Laboratory data

Researchers measured Nd4InSbS9 (P43212, 120 atoms per cell, 293 K, diffraction) and found that its unit cell volume is 2823 Å³, or 23.53 Å³ per atom.
Researchers measured LaRh3B2 (hexagonal kagome-layered structure, P6/mmm, 6 atoms per cell, powder X-ray diffraction refinement) and found that its unit cell volume is 81.74 Å³, or 13.62 Å³ per atom.
When PbSe (rock salt, Fm-3m, Z = 4, 300 K, neutron powder diffraction) is measured, the unit cell volume is 230 Å³, or 28.76 Å³ per atom.
Researchers measured C7H3DyKO9 (P-1, 42 atoms per cell, 293 K, diffraction) and found that its unit cell volume is 496.2 Å³, or 11.81 Å³ per atom.
When TmAuSn (MgAgAs type, F-43m, Z = 4, X-ray powder diffraction) is measured, the unit cell volume is 286.3 Å³, or 23.86 Å³ per atom.
Researchers measured CBrF3 (P21/c, Z = 4, 2 K, diffraction) and found that its unit cell volume is 352.7 Å³, or 17.63 Å³ per atom.
Researchers measured GaMo4Se8 (F-43m, 52 atoms per cell, diffraction) and found that its unit cell volume is 1049 Å³, or 20.17 Å³ per atom.
When CsMnO4 (Pnma, 24 atoms per cell, diffraction) is measured, the unit cell volume is 463.7 Å³, or 19.32 Å³ per atom.
Researchers measured CdH7C6I2NO (P-1, Z = 2, 293 K, diffraction) and found that its unit cell volume is 548.1 Å³, or 15.22 Å³ per atom.
When NaInS2 (α-NaFeO2 type, R-3m, hexagonal axes, 12 atoms per cell, X-ray diffraction) is measured, the unit cell volume is 249.1 Å³, or 20.76 Å³ per atom.
Researchers measured Li2MgPb (Fm-3m, 16 atoms per cell, diffraction) and found that its unit cell volume is 317.5 Å³, or 19.84 Å³ per atom.
Researchers measured LaPt4Ge12 (filled skutterudite, Im-3, Z = 2) and found that its unit cell volume is 641.3 Å³, or 18.86 Å³ per atom.
When NdFe12B6 (rhombohedral, R-3m, hexagonal axes, 57 atoms per cell) is measured, the unit cell volume is 603 Å³, or 10.58 Å³ per atom.
Researchers measured VC (fcc, Fm-3m, 8 atoms per cell, 298 K) and found that its unit cell volume is 73.13 Å³, or 9.14 Å³ per atom.
Researchers measured Tl2Ba2Ca3Cu4O12 (tetragonal I4/mmm, I4/mmm, 46 atoms per cell) and found that its unit cell volume is 638.8 Å³, or 13.89 Å³ per atom.
Researchers measured Nb5Ni4P4 (I4/m, Z = 2) and found that its unit cell volume is 347.5 Å³, or 13.37 Å³ per atom.
When Ca5Au2 (C2/c, Z = 4, diffraction) is measured, the unit cell volume is 882 Å³, or 31.50 Å³ per atom.
When La3CuGeSe7 (P63, 24 atoms per cell, diffraction) is measured, the unit cell volume is 610.9 Å³, or 25.46 Å³ per atom.
When C8H8ClNO2 (P21, 40 atoms per cell, 293 K, diffraction) is measured, the unit cell volume is 427 Å³, or 10.68 Å³ per atom.
Researchers measured MgIn2S4 (spinel, Fd-3m, 56 atoms per cell) and found that its unit cell volume is 1228 Å³, or 21.92 Å³ per atom.
When Y2Ni3Si5 (Ibam, Z = 4, X-ray diffraction) is measured, the unit cell volume is 600.9 Å³, or 15.02 Å³ per atom.
When Sr (β, bcc, Im-3m, 2 atoms per cell, above 547 C) is measured, the unit cell volume is 115.5 Å³, or 57.75 Å³ per atom.
When NbRh3 (Pm-3m, Z = 1, diffraction) is measured, the unit cell volume is 57.38 Å³, or 14.34 Å³ per atom.
Researchers measured Cs3Sb2I9 (P-3m1, 14 atoms per cell, diffraction) and found that its unit cell volume is 640.2 Å³, or 45.73 Å³ per atom.
When C2H3Br (P21/c, Z = 8, 143 K, diffraction) is measured, the unit cell volume is 583.4 Å³, or 12.15 Å³ per atom.
When Cs2BiPWO8 (Ibca, 104 atoms per cell, 293 K, diffraction) is measured, the unit cell volume is 1923 Å³, or 18.49 Å³ per atom.
Researchers measured MgCu2 (C15, Fd-3m, Z = 8) and found that its unit cell volume is 350.1 Å³, or 14.59 Å³ per atom.
Researchers measured NpNi2Si2 (ThCr2Si2 type, I4/mmm, 10 atoms per cell) and found that its unit cell volume is 146.6 Å³, or 14.66 Å³ per atom.
When DyClO (P4/nmm, 6 atoms per cell, neutron powder diffraction at 40 or 80 K) is measured, the unit cell volume is 100.8 Å³, or 16.79 Å³ per atom.
Researchers measured Ba2YTaO6 (Fm-3m, 40 atoms per cell, diffraction) and found that its unit cell volume is 600.2 Å³, or 15.01 Å³ per atom.
When MgAg (B2, Pm-3m, Z = 1) is measured, the unit cell volume is 36.59 Å³, or 18.30 Å³ per atom.
Researchers measured BeO (P63mc, Z = 2, diffraction) and found that its unit cell volume is 27.61 Å³, or 6.90 Å³ per atom.